Simulation summary

Cs2AgAuTe2 (P-6m2)
functional: LDA
single-crystal elastic constant C44: 13.78 GPa
ν_VRH: 0.296
aggregate compressional wave velocity VP: 2.879 km/s
shear sound speed (polycrystalline): 1.550 km/s
θD from elastic constants: 158.7 K

water (Cmc21)
functional: r2SCAN+rVV10
ratio of bulk modulus to shear modulus: 2.92
longitudinal speed of sound: 4.65 km/s
speed of sound (transverse waves): 2.26 km/s
average speed of sound: 2.54 km/s
Debye temperature: 352 K
minimum phonon thermal conductivity: 1.1 W/mK
experimental value: H2O (hexagonal ice, P63/mmc): Debye temperature = 294.9 K (257 K, from elastic constants, from Hill average of single-crystal elastic constants); H2O (ice, P63/mmc): longitudinal speed of sound = 3.98 km/s (273 K, isotropic solid), transverse speed of sound = 1.99 km/s

Na (100) deposited on CuAl (11-2)
functional: r2SCAN+rVV10
work of separation (WoS): 1.12 J m-2
minimum distance across the interface d_min: 2.75 angstrom
contact potential difference V_CPD: -1.72 eV

HgLiCsTe2 (I-4m2), N incorporated on the Te sublattice (NTe)
functional: r2SCAN+rVV10 with HSE06 band edges
acceptor ionization energy (-1/0): 0.96 eV
(-1/0) charge transition level below the CBM: 0.54 eV

ordered Cs0.5K0.5BrF (I4mm)
functional: r2SCAN+rVV10
ab-plane effective electron mass: 2.9 m₀
electron m* (∥ c): 0.85 m₀

CuUO4 (P21/c), at 300 K
functional: r2SCAN
cubic anharmonic force as a percentage of the harmonic force at classical thermal displacements: 16
four-phonon share of heat-carrying phonon scattering in per cent: 6
percent of lattice heat conduction due to interband phonon tunneling: 3

NpSrBa2O6 (P21/c)
functional: r2SCAN+U
mean atomic volume: 17.2 Å3/atom

Al5Ni2La4 (P2/m)
functional: r2SCAN
Al 3p electron count per atom (filled states): 2.0
centre of gravity of the occupied Al 3p states with respect to the Fermi energy: -2.13 eV

LiCuP2 (C2/m)
functional: PBEsol
remark: without LO-TO splitting
maximum zone-center phonon frequency (no LO-TO splitting): 481 cm-1

amorphous Sr0.2Ti0.2O0.6, C incorporated on the O site (CO)
functional: HSE06
remark: this method missed its lab check; a learned potential made the glass
standard deviation of the vertical +2 → +1 trap level above the valence band edge, taken over sites: 0.22 eV
standard deviation of the vertical +1 → +2 trap level above the valence band edge, taken over sites: 0.23 eV
standard deviation of the vertical +1 → 0 trap level above the valence band edge, taken over sites: 0.24 eV
standard deviation of the vertical 0 → +1 trap level above the valence band edge, taken over sites: 0.16 eV
standard deviation of the vertical -1 → 0 trap level above the valence band edge, taken over sites: 0.15 eV
standard deviation of the vertical -1 → -2 trap level above the valence band edge, taken over sites: 0.13 eV

GaPdSr (P-6m2)
functional: r2SCAN
Sr 4d partial density of states at the Fermi level per eV per Sr atom: 0.49
Pd 4d partial density of states at the Fermi level per eV per Pd atom: 0.28
Ga 4s partial density of states at the Fermi level per eV per Ga atom: 0.062
Ga 4p partial density of states at the Fermi level per eV per Ga atom: 1.09

Zr3ZnIn2 (P4/mmm)
functional: HSE03
mean atomic volume: 20.8 Å3/atom

Cr3CsS5 (C2/m)
functional: r2SCAN
E_hull: 0.0 meV/atom
E_coh per atom: 4.06 eV/atom
theoretical density: 4.09 g/cm^3

GaAg4Mg5 (P4/mmm)
functional: r2SCAN
formation energy from the elements: -0.19 eV/atom

C16H12FeO2Se (P-1)
functional: r2SCAN+rVV10 shifted to the HSE06 gap
long-wavelength refractive index: 1.91
electronic dielectric constant: 3.64
real refractive index (589 nm): 1.99
Δn(λ → ∞): 0.490
double refraction for 589 nm light: 0.604
direct absorption edge (α = 1 μm⁻¹): 2.76 eV

Au3Rb2CsSb2 (R-3m)
functional: r2SCAN+rVV10
ratio of bulk modulus to shear modulus: 2.13
longitudinal speed of sound: 2.25 km/s
speed of sound (transverse waves): 1.21 km/s
average speed of sound: 1.35 km/s
Debye temperature: 125 K
minimum phonon thermal conductivity: 0.25 W/mK

Zn2Ir2LaB (P4/mmm), Sr incorporated on the La sublattice (SrLa), 1 in 4
functional: HSE06
density of states N(E) averaged over approximately EF ± 0.4 eV: 0.262 states/eV per atom

CrCuSbO6 (P42nm)
functional: r2SCAN+U
E_hull: 99 meV/atom
theoretical density: 6.00 g/cm^3
formation energy per atom including spin-orbit coupling: -1.433 eV/atom

AlAuCu (I4mm)
functional: r2SCAN
unscreened free-carrier plasma energy ħω_p: 7.66 eV
smallest principal Drude plasma energy ħω_p: 6.47 eV
lowest bulk plasmon energy: 15.19 eV
plasmonic figure of merit −ε′/ε″ at 633 nm: 0.67
opaque-surface solar absorptance α_sol: 32 %
visible transmittance T_vis at a film thickness of 10 nm: 31 %

NaCa12Sn4SbTe18 (P4mm), neutral Ca vacancy, Ca-rich
functional: r2SCAN
defect formation energy: 4.36 eV

Ga2ZnHf6 (P-62m), neutral Zn-on-Ga antisite (ZnGa), 27-atom cell
functional: r2SCAN
density of states N(E) averaged over approximately EF ± 0.4 eV: 0.857 states/eV per atom

BiAgCu (P1)
functional: r2SCAN+rVV10
formation energy from the elements: 0.04 eV/atom

CuP10 (P-1), Cu and P on each other's sites, charge: 0
functional: r2SCAN+rVV10
formation energy of a close antisite pair: 2.55 eV

strontium germanate (Pm-3m)
functional: r2SCAN
mean atomic volume: 11.0 Å3/atom
experimental value: SrGeO3 (C2/c): volume = 15.91 Å³/atom (293 K, diffraction)

Pd4CaBa2Ge3 (P-4m2)
functional: r2SCAN
real part of the dielectric function at 633 nm: -4.6
imaginary part of the dielectric function at 633 nm: 9.2

In2Ir2Sr (100) (P4/nmm), 9.0 Å film
functional: r2SCAN
mean NN distance: 2.682 angstrom
slab thickness between the outermost nuclei: 7.939 angstrom
shortest interatomic distance d_min: 2.524 angstrom

Rh3La2Ge (R-3m)
functional: PBEsol
mean atomic volume: 18.4 Å3/atom

Co2Sc3Mg (P4/mmm)
functional: r2SCAN
remark: doubtful
density of states N(E) averaged over approximately EF ± 0.2 eV: 0.380 states/eV per atom
spin polarization near EF: 75.39 %

inverse spinel magnesium gallate (Imma), Fe incorporated on the Mg sublattice (FeMg)
functional: r2SCAN with HSE06 band edges
(+2/+3) charge transition level below the CBM: 4.31 eV
(+1/+2) charge transition level above the VBM: 1.24 eV
(+1/+2) charge transition level below the CBM: 3.31 eV
(0/+1) charge transition level above the VBM: 3.50 eV
donor ionization energy (0/+1): 1.05 eV

InAs2Se6 (C2/c)
functional: r2SCAN+rVV10
Vzz at the In nucleus: 5.58 ×10²¹ V/m²
asymmetry parameter of the electric field gradient at In: 0.47
absolute value of the nuclear quadrupole coupling constant of indium: 104 MHz
maximum indium nuclear quadrupole resonance (NQR) frequency: 17.0 MHz
Vzz at the As nucleus: -14.6 ×10²¹ V/m²
asymmetry parameter of the electric field gradient at As: 0.93

Mn12Sm2P7 (11-20) (P-6), Sm (out of Sm2P) termination above P and, on the other side, Mn termination above SmP (out of Sm2P) and Mn
functional: r2SCAN
γ_avg: 1.54 J m-2
isotropic part of the mean tensile surface stress: 0.2 N/m

ZnCd2Se2S (110) (Cmc21), ZnS termination above CdSe, from the bulk band edges
functional: HSE06
surface ionisation energy: 6.36 eV